| crystal | space group | system | functional | remark | result | measured |
|---|---|---|---|---|---|---|
| K2Ce(PO4)2 | I41/amd, tetragonal | on the r2SCAN structure | PBEsol-1/2 | - | calculated band gap 2.17 eV | K2Ce(PO4)2 (P21/c): band gap = 2.46 eV (optical absorption) |
| Cs3Pt2O4 | Cmcm | - | r2SCAN meta-GGA | - | hole mass (along c) 3.2 m_e; hole mass (along b) 14 m_e; hole mass (along a) 14 m_e | - |
| MgRhCuSn | F-43m, cubic | - | PET-OMat-S (machine-learned potential) | - | bulk modulus 113 GPa | - |
| RbK2Cu3As2 | R-3m | - | r2SCAN meta-GGA | - | density 4.17 g/cm³; energy above competing phases -15 meV/atom; cohesive energy 2.88 eV/atom | - |
| Pb2La4I3 | P-3m1, trigonal | - | r2SCAN+rVV10 | - | nearest neighbours (Pb–La) 3.21 Å; nearest neighbours (La–I) 3.32 Å | - |
| MnRh2Ga | Fm-3m, cubic | -1.5% uniaxial strain along [001] | LDA+SOC | - | density of states within about 0.2 eV of the Fermi level 0.615 states/eV per atom; largest spin moment on one atom 3.278 μB; largest orbital moment on one atom, in size 0.037 μB | - |
| Y2HfNbN4 | P2/m, monoclinic | - | r2SCAN meta-GGA | - | elastic constant (C44) 175 GPa; elastic constant (C55) 175 GPa; elastic constant (C66) 151 GPa; elastic constant (C15) -26.3 GPa; elastic constant (C25) 28.4 GPa; elastic constant (C35) 0.1 GPa | - |
| Ta3Co7MoAl | P3m1, trigonal | - | HSE06 hybrid DFT | - | net magnetic moment 1.25 μB/atom | - |
| TlHfSe2F | P21/m, monoclinic | - | r2SCAN with spin–orbit coupling | - | valence spin splitting 0.00 meV; valence spin splitting coefficient α 0.00 eV Å; conduction spin splitting 0.00 meV; conduction spin splitting coefficient α 0.00 eV Å | - |
| Bi (0001) coating on ZrSiO4 (101) | - | - | r2SCAN+rVV10 | this method failed a lab check: a work of adhesion's change between two substrates | work of separation 0.46 J/m²; work of adhesion (at most twice the metal's surface energy) 0.46 J/m²; contact angle 62 degrees | - |
| ordered CdSe0.25S0.75 | Pmn21, orthorhombic | - | r2SCAN+rVV10 | - | rms displacement along one axis at 298 K (Cd) 0.141 Å; rms displacement along one axis at 298 K (Se) 0.127 Å; rms displacement along one axis at 298 K (S) 0.124 Å | - |
| rutile GeO2 | P42/mnm | Al on Ge's site next to N on O's site | HSE06 hybrid DFT | - | binding energy (positive if they attract) (Al_Ge(-1) + N_O(0) → Al_Ge–N_O(-1)) -0.20 eV; binding energy (positive if they attract) (Al_Ge(-1) + N_O(-1) → Al_Ge–N_O(-2)) -1.00 eV | - |